DFT results

Calculations on AlTaO4 (C2/m) with r2SCAN yield a volume per atom of 12 Å³/atom. Experiment gives it a volume of 11.73 Å³/atom (diffraction).
Calculations on an atomically thin sheet of trigonal AsP (P3m1) (2 layers) with r2SCAN+D3(BJ) yield a cleaving energy of 0.3 J/m^2.
Calculations on a V_Bi^0 center in rhombohedral BiLa3O6 (R-3) (site 3b at 0 0 0.5, Bi-rich) with r2SCAN yield a defect formation energy (no ionic relaxation) of 8.27 eV and a variation of the total magnetic moment of 1 μ_B.
With r2SCAN, we obtain for CuPtF6 (P-1) a volume per atom of 12 Å³/atom. Experimentally, it has a volume of 12.28 Å³/atom (diffraction).
With PBEsol, we obtain for tetragonal AlGaAg2S4 (I-4) a lowest optical phonon frequency at Γ (imaginary shown as negative) of 35.13 cm-1, an average high-frequency dielectric constant of 6.782, a c-axis lattice thermal conductivity at 300 K of 1.118 W/mK and a static refractive index n(0) averaged over directions of 2.604.
Calculations on tetragonal In3CuP2S2 (P-4m2) with r2SCAN yield a square root of the per-axis mean-square displacement (MSD) of Cu at 298 K of 0.138 Å, a square root of the per-axis mean-square displacement (MSD) of In at 298 K of 0.101 Å, a square root of the per-axis mean-square displacement (MSD) of P at 298 K of 0.095 Å and a square root of the per-axis mean-square displacement (MSD) of S at 298 K of 0.096 Å.
With r2SCAN, we obtain for triclinic MnYSrS4 (P-1) an average net Bader charge per Sr atom of 1.55 e, an average net Bader charge per Y atom of 2.03 e, an average net Bader charge per Mn atom of 1.26 e and an average net Bader charge per S atom of -1.21 e.
With r2SCAN, we obtain for tetragonal InPd14Zr (P4/mmm) a bulk resistivity times mean free path along the axis where the product is largest of 14.1 ×10⁻¹⁶ Ω m².